First-principles data

With r²SCAN, we obtain for Ba$_{2}$GaZn$_{3}$ (Cm, no. 8) a volume of 28 Å³ per atom.
With r²SCAN, we obtain for Cu7O4(TeO4)2(SO4)2 (P-1) a volume of 13 Å³ per atom.
Calculations on AlO$_{4}$ScZn (R3m, no. 160) (-2.4% [0001] uniaxial strain) with rigid-ion Morse (force field) yield a volume of 11 Å³ per atom.
Calculations on CNTi$_{3}$ (P3$_{1}$12, no. 151) with r²SCAN yield a volume of 12 Å³ per atom.
With SCAN+rVV10, we obtain for CdMg$_{3}$S$_{3}$Te (R3m, no. 160) (+1% [11$\bar{2}$0] uniaxial strain) a volume of 25 Å³ per atom.
With r²SCAN+rVV10, we obtain for Ga$_{3}$S$_{4}$ (C2/m, no. 12) a volume of 23 Å³ per atom.
With r²SCAN, we obtain for zinc metasilicate ilmenite a volume of 9 Å³ per atom. Experiment gives ZnSiO3 (C2/c) a volume of 11.05 Å³/atom (diffraction).
Calculations on ordered Cu$_{3}$Al$_{0.5}$Ga$_{0.5}$ (P$\bar{6}$m2, no. 187) with PBEsol yield a volume of 12 Å³ per atom.
Calculations on La5Rh2In (I4/mcm) with r²SCAN yield a volume of 29 Å³ per atom.
With r²SCAN+rVV10, we obtain for Fr$_{4}$H$_{2}$S (I$\bar{4}$2d, no. 122) a volume of 37 Å³ per atom.
Calculations on AlC$_{2}$GaMn$_{4}$ (P$\bar{6}$m2, no. 187) with r²SCAN yield a volume of 11 Å³ per atom.
Calculations on C$_{18}$H$_{10}$Cl$_{2}$O$_{2}$S$_{2}$ (P$\bar{1}$, no. 2) (-0.75% [100] uniaxial strain) with r²SCAN+D3(BJ) yield a volume of 11 Å³ per atom. Experiment gives unstrained C18H10Cl2O2S2 (P-1) a volume of 11.20 Å³/atom (130 K, diffraction).
Calculations on HfRu$_{5}$V$_{4}$ (P4/mmm, no. 123) with r²SCAN yield a volume of 14 Å³ per atom.
With r²SCAN+rVV10, we obtain for AgAs$_{3}$Rb$_{2}$Se$_{6}$ (P2$_{1}$/c, no. 14) a volume of 29 Å³ per atom. As measured, it has a volume of 29.29 Å³/atom (diffraction).
With r²SCAN, we obtain for MnPd$_{4}$Ti$_{3}$ (P4/mmm, no. 123) (-2.4% isotropic strain within the (001) plane) a volume of 15 Å³ per atom.
With PBEsol, we obtain for Co$_{4}$Ir$_{3}$Rh (P4mm, no. 99) a volume of 12 Å³ per atom.
Calculations on cubic Sr2NiWO6 (Fm-3m) with r²SCAN+U yield a volume of 12 Å³ per atom. In the lab, Sr2NiWO6 (I4/m) shows a volume of 12.22 Å³/atom (diffraction).
Calculations on AgAu$_{2}$In$_{2}$Sn (P$\bar{4}$m2, no. 115) (-1.5% isotropic strain within the (001) plane) with HSE06 yield a volume of 23 Å³ per atom.
With r²SCAN+rVV10, we obtain for BCs$_{2}$InTe$_{5}$ (Pc, no. 7) a volume of 40 Å³ per atom.
With r²SCAN, we obtain for Cr$_{3}$NiRh$_{12}$ (P4/mmm, no. 123) a volume of 13 Å³ per atom.
Calculations on AgCl$_{4}$NaPb (Imma, no. 74) with r²SCAN+rVV10 yield a volume of 27 Å³ per atom.
Calculations on Ga3AlBSb5 (R3m) with r²SCAN yield a volume of 27 Å³ per atom.
Calculations on AgGdI$_{6}$Tl$_{2}$ (P$\bar{3}$, no. 147) with r²SCAN+rVV10 yield a volume of 40 Å³ per atom.
With PBEsol, we obtain for ZrMoN2 (P4/mmm) a volume of 11 Å³ per atom.